DFT results

* LaRhNi [Imma, orthorhombic]: PBEsol lowest Γ-point phonon frequency excluding acoustic modes (imaginary reported as negative) 88.93 cm^-1, e-ph coupling constant 0.349, electron MFP at room temperature 4.339 nm
* NaSrBiCl6 [P-31c, trigonal]: r2SCAN+rVV10 electron effective mass m* 3.60 m_e
* CdS [R3m, rhombohedral], at a temperature of 300 K: r2SCAN+rVV10 lattice thermal conductivity 9.5 W/m-K, lattice thermal conductivity without isotope scattering 9.9 W/m-K, phonon thermal conductivity for a grain size of 100 nm 4.9 W/m-K, phonon thermal diffusivity 6.2 mm²/s, constant-volume heat capacity 1.53 MJ/(m³ K), anharmonic linewidth/frequency (heat-capacity-weighted, %) 0.90; vs measured: CdS (P63mc): thermal conductivity = 20 W/(m K) (283 K, handbook value)
* MgInVCl6 [C2, monoclinic]: r2SCAN+U+rVV10 net spin moment 0.2 Bohr magnetons per atom